Simulation summary

HSE06 run on Cu2NiTe4 (Imma) finished: maximum absolute local magnetic moment on Ni (atomic-sphere integration) = 0.94 μ_B
HSE06 run on BaSrMn2O5 (P4/mmm) finished: maximum absolute local magnetic moment on Mn (atomic-sphere integration) = 3.20 μ_B
HSE06 run on Cu2NiF8 (P21/c) finished: maximum absolute local magnetic moment on Ni (atomic-sphere integration) = 1.74 μ_B
HSE06 run on C9H20ClO3PV (P-1) finished: maximum absolute local magnetic moment on V (atomic-sphere integration) = 0.70 μ_B, maximum absolute local magnetic moment on O (atomic-sphere integration) = 0.10 μ_B
HSE06 run on K3Ti2Cl9 (Cmc2_1) finished: maximum absolute local magnetic moment on Ti (atomic-sphere integration) = 0.80 μ_B
HSE06 run on BaYMnO4 (Pnma) finished: maximum absolute local magnetic moment on Mn (atomic-sphere integration) = 3.29 μ_B
HSE06 run on SrFeO3 (C222_1) finished: maximum absolute local magnetic moment on Fe (atomic-sphere integration) = 3.31 μ_B, maximum absolute local magnetic moment on O (atomic-sphere integration) = 0.14 μ_B [experiment: SrFeO3 (Pm-3m): ordered moment 2.96 μB (for Fe, at 2 K, by neutron diffraction, on a single crystal), ordered moment 0.3 μB (for O, approximate value, neutron diffraction)]
HSE06 run on Rb2Ni(CO3)2 (R-3m) finished: maximum absolute local magnetic moment on Ni (atomic-sphere integration) = 1.77 μ_B
HSE06 run on SrPd2O4 (I4_1/a) finished: maximum absolute local magnetic moment on Pd (atomic-sphere integration) = 0.48 μ_B, maximum absolute local magnetic moment on O (atomic-sphere integration) = 0.21 μ_B
HSE06 run on Mn3(SeO3)4 (P-1) finished: maximum absolute local magnetic moment on Mn (atomic-sphere integration) = 4.20 μ_B
HSE06 run on MnUCl6 (P-31c) finished: maximum absolute local magnetic moment on Mn (atomic-sphere integration) = 4.50 μ_B, maximum absolute local magnetic moment on U (atomic-sphere integration) = 1.88 μ_B
HSE06 run on TlCoInCl6 (C2) finished: maximum absolute local magnetic moment on Co (atomic-sphere integration) = 2.69 μ_B
HSE06 run on YMnPaO6 (P312) finished: maximum absolute local magnetic moment on Mn (atomic-sphere integration) = 2.67 μ_B
HSE06 run on NiCr3(PO4)6 (P1) finished: maximum absolute local magnetic moment on Cr (atomic-sphere integration) = 1.69 μ_B, maximum absolute local magnetic moment on Ni (atomic-sphere integration) = 0.63 μ_B, maximum absolute local magnetic moment on O (atomic-sphere integration) = 0.12 μ_B
HSE06 run on RbCoVCl6 (C2) finished: maximum absolute local magnetic moment on Co (atomic-sphere integration) = 2.68 μ_B, maximum absolute local magnetic moment on V (atomic-sphere integration) = 1.75 μ_B
HSE06 run on Cu2Mn(AsO4)2 (P-1) finished: maximum absolute local magnetic moment on Mn (atomic-sphere integration) = 4.23 μ_B, maximum absolute local magnetic moment on Cu (atomic-sphere integration) = 0.76 μ_B
HSE06 run on MgFeNpO6 (P-31c) finished: maximum absolute local magnetic moment on Fe (atomic-sphere integration) = 4.10 μ_B
HSE06 run on SrMg30CrO32 (P4/mmm) finished: maximum absolute local magnetic moment on Cr (atomic-sphere integration) = 3.03 μ_B
HSE06 run on C2H8Cl3CuN (C2/c) finished: maximum absolute local magnetic moment on Cu (atomic-sphere integration) = 0.66 μ_B, maximum absolute local magnetic moment on Cl (atomic-sphere integration) = 0.13 μ_B
HSE06 run on Ca2RhF8 (C2/m) finished: maximum absolute local magnetic moment on Rh (atomic-sphere integration) = 0.59 μ_B
HSE06 run on CsTlNbBr6 (C2/c) finished: maximum absolute local magnetic moment on Nb (atomic-sphere integration) = 0.70 μ_B
HSE06 run on CsPb2CeCl8 (P2/m) finished: maximum absolute local magnetic moment on Ce (atomic-sphere integration) = 0.98 μ_B
HSE06 run on Mg4Co5Te3O18 (C2/c) finished: maximum absolute local magnetic moment on Co (atomic-sphere integration) = 2.61 μ_B
HSE06 run on NaMoSi2O6 (C2/c) finished: maximum absolute local magnetic moment on Mo (atomic-sphere integration) = 1.72 μ_B